Calculations on Al3Tl2P3S3 in #6 with r²SCAN+SOC (remark: doubtful) yield an electron band mass of 0.28 m_0.

Experiment gives LiTi2O4 (Fd-3m) a Debye temperature of 657 K (normal spinel, ceramic, calorimetric, specific heat). Calculations on spinel LiTi2O4 in #227 with BEEF-vdW yield a longitudinal elastic wave velocity of 7.78 km/s, a v_T of 4.33 km/s and a Debye temperature of 646 K.

Calculations on Ba3Ir2H12 in P-3m1 with r2SCAN yield a mean phonon frequency ⟨ω⟩ for Ba atoms of 85 cm^-1, a mean phonon frequency ⟨ω⟩ for Ir atoms of 108 cm^-1 and a mean phonon frequency ⟨ω⟩ for H atoms of 1111 cm^-1.

With r2SCAN, we obtain for Cr2Al in #139 (remark: may be too low, without LO-TO splitting) a phonon cutoff frequency of 380 cm^-1.

With r2SCAN, we obtain for W3CrB3 in #63 a mean interband ε″ (800–2500 nm) of 63.

With r²SCAN+rVV10, we obtain for La3RhNTe in P21/m a real part of the dielectric function at 633 nm of 10 and an imaginary part of the dielectric function at 633 nm of 6.9.

Calculations on HfZrTiNi3PdAs4 in #6 with r2SCAN yield a magnitude of the Zr quadrupole coupling constant of 27.4 MHz, a highest nuclear quadrupole resonance frequency of zirconium of 7.54 MHz, an EFG tensor eigenvalue V_zz for Ti of -1.79 ×10²¹ V/m², a titanium electric field gradient (EFG) asymmetry parameter of 0.68, a magnitude of the Ti quadrupole coupling constant of 10.7 MHz and a highest nuclear quadrupole resonance frequency of titanium of 2.17 MHz.

Calculations on Ag2MnBr6 in #58 with HSE06 yield a calculated spin-resolved band gap (one channel) of 4.29 eV.

With r2SCAN, we obtain for a hafnium–oxygen divacancy in monoclinic hafnium dioxide in #14 (remark: v_Hf–v_O(-4) may not be converged; v_Hf–v_O(-5) may not be converged; at or just beyond a band edge in HSE06) a (-5/-4) charge transition level above the VBM of 5.02 eV.

Calculations on Zr4Mn3Rh in #123 with LDA yield a calculated E_g of 0.00 eV.

Calculations on La3Ti3O8Se2 in P21/m with r²SCAN+U yield a calculated E_g of 1.02 eV.

With HSE06, we obtain for Cs2SnGeTe4 in #14 a calculated smallest direct band-gap energy E_g,dir of 1.81 eV.

Calculations on Pb2Zr11N10 in #164 with r2SCAN yield a magnetic moment of 0.00 μB per atom.

With r2SCAN, we obtain for Sr3Zn3Si2 in Cmcm a shortest Zn–Si distance of 2.46 Å, a shortest Sr–Zn distance of 3.14 Å and a shortest Sr–Si distance of 3.24 Å.

With r²SCAN+rVV10, we obtain for BaTi4O9 (BT4) in #59 a depth of the electron polaron state below the conduction band minimum of 0.70 eV, an energy gain on self-trapping of an excess electron of 0.20 eV and a depth of the small electron polaron state localised on titanium of 0.70 eV.

Calculations on a Li-site vacancy in Li3SbO4 (lithium orthoantimonate) in #13 (2f position, fractional coordinates 0.5, 0.89, 0.25, optimal growth conditions for forming this defect) with r²SCAN with HSE06 band edges (remark: further charges may be stable) yield an E_form at the VBM (q = 0) of 1.88 eV and an E_form at the VBM (q = -1) of 3.55 eV.

Calculations on CuAl2S4 in #227 with r2SCAN yield a real part of the dielectric function at 633 nm of 2.1 and an imaginary part of the dielectric function at 633 nm of 0.65.

Calculations on ZrIrSi in #62 with r2SCAN (remark: metallic, and in good metals electrons carry most of the heat) yield an electronic thermal conductivity κ_e at 300 K estimated using the Wiedemann-Franz law of 7.5 W/m-K, a bulk modulus divided by modulus of rigidity of 1.80, a longitudinal wave velocity of 5.91 km/s, a v_t of 3.34 km/s, a v_m of 3.71 km/s, a Debye temperature of 438 K and a minimum lattice contribution to the thermal conductivity of 1.1 W/m-K.

With the Bethe-Salpeter equation for an X-ray absorption spectrum (on r²SCAN's bands), we obtain for IrP3O9 in #2 a P K-edge XANES first-peak cross section (BSE) of 0.86 Mb.

With SOGGA, we obtain for Cs3NaSe in Pm-3m (remark: doubtful: the gap is so narrow that the bands may be inverted) an electron band mass of 0.26 m_0.

Calculations on Ti2SnO6 in #162 with r2SCAN yield a volume per atom of 10.8 Å³ per atom.

Calculations on Sc4N2S3 in C2/m (at 300 K) with r2SCAN yield a percentage ratio of third-order to harmonic forces under classical thermal sampling of 15, a percent 4-phonon contribution to τ⁻¹ of heat-carrying phonons of 10 and a wave-like tunneling share of κ_L in percent of 2.

With PBEsol+SOC, we obtain for AuB in P4/nmm (on the lattice of IrB) (remark: doubtful) an avg. Fermi velocity v_F of 5.759 10⁵ m/s.

Calculations on BaCaMn2O5 in P4/mmm with r²SCAN+U yield an energy offset ΔE to the next same-spin valence band of 0.00 eV.